Fe2As (P4/nmm): calculated and measured properties

Lattice constant c
- calculated, vdW-DF3-opt2: 5.809 Å
- calculated, PBE: 5.846 Å
- calculated, BEEF-vdW: 5.745 Å
- calculated, HSE06: 6.449 Å
- calculated, HSEsol: 6.04 Å
- calculated, r2SCAN+D3: 5.695 Å
- calculated, optB86b-vdW: 5.815 Å
- calculated, PBEsol: 5.778 Å
- calculated, PBE+D3: 5.829 Å
- calculated, PBE0: 6.129 Å
- calculated, rVV10: 5.79 Å
- calculated, LDA: 5.712 Å
- calculated, r²SCAN: 5.772 Å
- calculated, revTPSS: 5.955 Å
- experiment: 5.97 Å (Cu2Sb type)
- experiment: 5.973 Å (Cu2Sb type)
- experiment: 5.985 Å (Cu2Sb type)

Debye temperature
- calculated, LDA: 363 K
- calculated, PBEsol: 334 K
- calculated, AM05: 342 K
- calculated, vdW-DF2: 241 K
- calculated, vdW-DF3-opt2: 318 K
- calculated, BLYP: 223 K
- calculated, r2SCAN+rVV10: 287 K
- calculated, revPBE+D3: 302 K
- calculated, rVV10: 298 K
- calculated, PBE+D3: 307 K
- calculated, PBE: 291 K
- calculated, vdW-DF-cx: 322 K
- calculated, r2SCAN+D4: 289 K
- calculated, r²SCAN: 294 K
- experiment: 296 K (polycrystal, calorimetric, low-temperature specific heat)

Bulk modulus
- calculated, revPBE+D3: 169 GPa
- calculated, rev-vdW-DF2: 154 GPa
- calculated, r2SCAN, Reuss's bound, as under hydrostatic pressure: 109 GPa
- calculated, vdW-DF3-opt2: 156 GPa
- calculated, r2SCAN, Reuss's bound at 300 K: 102 GPa
- calculated, LDA: 196 GPa
- calculated, rev-vdW-DF2, Reuss's bound, as under hydrostatic pressure: 148 GPa
- calculated, PBEsol, Reuss's bound, as under hydrostatic pressure: 167 GPa
- calculated, PBEsol, Reuss's bound at 300 K, on the crystal relaxed again in that: 153 GPa
- calculated, r2SCAN+D3: 111 GPa
- calculated, PBEsol: 172 GPa
- calculated, optB86b-vdW: 156 GPa
- calculated, r²SCAN: 107 GPa
- calculated, PBE+D3, Reuss's bound, as under hydrostatic pressure: 159 GPa
- experiment: 168.6 GPa (high-pressure synchrotron X-ray diffraction)

Lattice constant a
- calculated, revPBE: 3.76 Å
- calculated, HSE06: 3.699 Å
- calculated, r²SCAN: 3.808 Å
- calculated, LAK: 3.89 Å
- calculated, revTPSS: 3.513 Å
- calculated, vdW-DF-cx: 3.564 Å
- calculated, optB86b-vdW: 3.591 Å
- calculated, PBE0: 3.742 Å
- calculated, BEEF-vdW: 3.785 Å
- calculated, rev-vdW-DF2: 3.597 Å
- calculated, LDA: 3.51 Å
- calculated, PBE+D3: 3.561 Å
- calculated, PBEsol: 3.571 Å
- calculated, rVV10: 3.71 Å
- experiment: 3.63 Å (Cu2Sb type)
- experiment: 3.634 Å (Cu2Sb type)
- experiment: 3.627 Å (Cu2Sb type)

Volume
- calculated, LDA: 11.73 Å³/atom
- calculated, HSE06: 14.6 Å³/atom
- calculated, PBEsol: 12.28 Å³/atom
- calculated, SevenNet-l3i5 (machine-learned potential): 12.81 Å³/atom
- calculated, optB86b-vdW: 12.5 Å³/atom
- calculated, r2SCAN0: 14.76 Å³/atom
- calculated, PBE: 12.81 Å³/atom
- calculated, OFR2: 13.07 Å³/atom
- calculated, revPBE: 13.56 Å³/atom
- calculated, vdW-DF-cx: 12.28 Å³/atom
- calculated, revTPSS: 12.25 Å³/atom
- calculated, r²SCAN: 13.98 Å³/atom
- calculated, PBE0: 14.31 Å³/atom
- calculated, PBEsol, at 300 K with vibrations, on the crystal relaxed again in that: 12.33 Å³/atom
- experiment: 13.10 Å³/atom (diffraction)

Band gap
- calculated, PBEsol: 0.00 eV
- calculated, HSE03: 0.00 eV
- calculated, LDA: 0.00 eV
- calculated, LAK: 0.00 eV
- calculated, r2SCAN+rVV10: 0.00 eV
- calculated, HSE06: 0.00 eV
- calculated, r²SCAN: 0.00 eV
- calculated, r2SCAN+SOC: 0.00 eV
- calculated, WC: 0.00 eV
- calculated, PBEsol+DMFT: 0.00 eV
- calculated, revPBE: 0.00 eV
- experiment: 0 eV (metallic, no gap)